At the r2SCAN level, Nb₄CoGa in P4/mcc shows an energy of formation of -0.20 eV/atom. At the r2SCAN level, PrNiGa in Pnma shows an energy of formation of -0.55 eV/atom. According to r2SCAN, Pd₂B in Pnnm has an energy of formation of -0.28 eV/atom. According to PBEsol, GdAgGe in P6̄2m has an energy of formation of -0.70 eV/atom. According to r2SCAN, LiHf₂Cl₆ in P3̄1m has an energy of formation of -1.75 eV/atom. When PtSi (Pnma) is measured, the formation enthalpy is -120 kJ/mol (298.15 K). According to HSE06, orthorhombic PtSi has an energy of formation of -0.80 eV/atom. At the HSE06 level, SrMg₃SiN₄ in I4₁/a shows an energy of formation of -1.04 eV/atom. At the PBEsol level, AgInTeS in I212121 shows an energy of formation of -0.30 eV/atom. According to r2SCAN+rVV10, β-ZrNBr has an energy of formation of -1.94 eV/atom. According to LDA, Mg₂BiN in R3̄m has an energy of formation of -0.82 eV/atom. At the r2SCAN+U level, CsPuMo₂O₈ in P3̄m1 shows an energy of formation of -2.43 eV/atom. At the r2SCAN level, ordered Ti₀.₅Hf₀.₅Ga₃ in P4/mmm shows an energy of formation of -0.34 eV/atom. According to r2SCAN, LiCu2 in Fd-3m has an energy of formation of -0.04 eV/atom. At the r2SCAN level, Ac3Cu2Ge4 in C2/m shows an energy of formation of -0.75 eV/atom. At the r2SCAN+rVV10 level, Cu₂Au₂Se₇ in P1̄ shows an energy of formation of 0.03 eV/atom. According to HSE06+D3(BJ), AuS in P21/c (remark: doubtful: it includes the strain energy of another functional's geometry) has an energy of formation of -0.04 eV/atom. At the r2SCAN level, NaTlPuF6 in P-31c shows an energy of formation of -3.22 eV/atom. According to r2SCAN+rVV10, Nb₂Te₅ in P2₁/m has an energy of formation of -0.48 eV/atom. At the rMS-RPBEl level, V₇Ru in Im3̄m shows an energy of formation of -0.19 eV/atom. At the mBEEF level, SrAu₂Ga₂ in Fddd (remark: doubtful: it includes the strain energy of another functional's geometry) shows an energy of formation of -0.65 eV/atom. According to r2SCAN, Y₂CoNi₃Ga₄ in P4̄m2 has an energy of formation of -0.55 eV/atom. According to N12, Ca2VRh3 in R-3m (remark: doubtful: it includes the strain energy of another functional's geometry) has an energy of formation of -0.30 eV/atom. According to r2SCAN+rVV10, RbBeCrTe₃ in Cmcm has an energy of formation of -0.67 eV/atom. At the r2SCAN+rVV10 level, BaCaNi in C2/m shows an energy of formation of 0.00 eV/atom. At the r2SCAN+rVV10 level, Ag₂(NH₃)₄SO₄ in P4̄2₁c shows an energy of formation of -0.64 eV/atom. At the AM05 level, CdInPS in R3m shows an energy of formation of -0.39 eV/atom. At the r2SCAN level, Ba2Ru7O18 in P-1 (remark: doubtful) shows an energy of formation of -1.51 eV/atom. According to HSE06, TaNb3BC3 in Cm has an energy of formation of -0.26 eV/atom. At the r2SCAN level, Ga₄In₂N₂SbAs₃ in P1 shows an energy of formation of -0.26 eV/atom. According to mBEEF, SrCaIr₃Rh in R3̄m (75% unlike-species pairs, R3̄m ordering) (remark: doubtful: it includes the strain energy of another functional's geometry) has an energy of formation of -0.31 eV/atom. According to r2SCAN, NASICON-type Na₄Hf₂Ge₃O₁₂ has an energy of formation of -2.46 eV/atom. According to PBEsol, AuCu₂Sn₃ in P6₃/mmc has an energy of formation of -0.13 eV/atom.